DFT results

CaZn3O4 in No. 31 was studied in HSE06, where its volume equals 13.1 Å³ per atom. AuSeCl in No. 2 was studied in rVV10, where its volume equals 27.2 Å³ per atom. C20H14N2S6 in P21/c was studied in r2SCAN+D3(BJ), where its volume equals 11.6 Å³ per atom. As measured, C20H14N2S6 (P21/c) has a volume of 12.11 Å³/atom (271 K, diffraction). Within r²SCAN, BaNdEuNbO6 in No. 2 is found to have a volume of 15.2 Å³ per atom.